| Formula | Space group | Case | Functional | Remark | Result | experimental value |
|---|---|---|---|---|---|---|
| In2SeS | P-6m2, hexagonal | - | GW (G0W0@PBEsol) | - | calculated smallest direct gap 1.147 eV | - |
| SrB2S4 | P21/c, monoclinic | p-type conduction | HSE06 + spin-orbit coupling | - | Seebeck coefficient at 300 K (doping 1e+18 per cm³) 643 μV/K; Seebeck coefficient at 300 K (doping 1e+19 per cm³) 446 μV/K; Seebeck coefficient at 300 K (doping 1e+20 per cm³) 255 μV/K; Seebeck coefficient at 300 K (doping 1e+21 per cm³) 72 μV/K | - |
| Ta2Nb5Ir intermetallic | I4/mmm, tetragonal | - | r2SCAN meta-GGA | - | width of hyperbolic range 0.00 eV; mean interband ε2 from 800 to 2500 nm 53 | - |
| Sr8Sb5S | I-4, tetragonal | - | r2SCAN+rVV10 | - | formation energy -1.39 eV/atom | - |
| YMn2SnSi (yttrium manganese tin silicide) | Cmcm, orthorhombic | - | r2SCAN+SOC | - | density of states within about 0.4 eV of the Fermi level 0.534 states/eV per atom; largest spin moment on one atom 3.697 μB; largest orbital moment on one atom, in size 0.010 μB | - |
| olivine-type lithium lutetium orthosilicate | - | - | r2SCANh | - | volume 11.5 Å³/atom | - |
| Y6C2NTe3 | C2/m, monoclinic | - | r2SCAN meta-GGA | - | plasma frequency 2.62 eV; rms Fermi velocity 4.67 ×10⁵ m/s; resistivity times mean free path 35.4 ×10⁻¹⁶ Ω m²; lowest plasma frequency 1.68 eV; highest plasma frequency 3.02 eV; resistivity times mean free path along best axis 28.0 ×10⁻¹⁶ Ω m² | - |
| 4H-carborundum | - | (P_C–Ge_Si) defect complex | HSE06 hybrid DFT | shallow levels aren't counted | only stable charge 1 e | - |
| cobalt phosphoselenide | Pca21, orthorhombic | - | HISS | - | calculated smallest direct gap 2.638 eV | - |
| MgTeO4 | P2/c | Sm on Mg's site, in equilibrium with the phases into which the crystal would decompose | r2SCAN with HSE06 band edges | further charges may be stable | formation energy with Fermi level in mid gap 0.94 eV | - |
| Hf3Ni2Ru | P4/mmm | - | r2SCAN meta-GGA | - | mean Bader basin volume (Hf) 13.8 Å³; mean Bader basin volume (Ni) 17.5 Å³; mean Bader basin volume (Ru) 20.7 Å³ | - |
| SrS (100) on top of SrCN2 (01-12) | - | - | r2SCAN+rVV10 with HSE06 band edges | - | valence offset (film less substrate) 0.267 eV; conduction offset (film less substrate) -0.725 eV | - |
| ZnLiSeCl | R3m, rhombohedral | - | HSE06 hybrid DFT | - | calculated band gap 3.27 eV | - |
| Sr2AlSn3 intermetallic | Cm, monoclinic | - | r2SCAN meta-GGA | metallic, and in good metals electrons carry most of the heat | bulk over shear modulus 2.15; longitudinal sound speed 3.47 km/s; transverse sound speed 1.86 km/s; mean sound speed 2.08 km/s; Debye temperature 200 K; minimum lattice thermal conductivity 0.42 W/(m K) | - |
| LiV2O4 | Fd-3m | - | GGA-PBEsol | - | volume 9.6 Å³/atom | volume 10.00 Å³/atom (295 K, diffraction) |
| FeRuP4 (iron ruthenium phosphide) | P2/m, monoclinic | at 600 kelvin | r2SCAN meta-GGA | - | lattice thermal conductivity (a) 20 W/(m K); lattice thermal conductivity (b) 23 W/(m K); lattice thermal conductivity (c) 19 W/(m K) | - |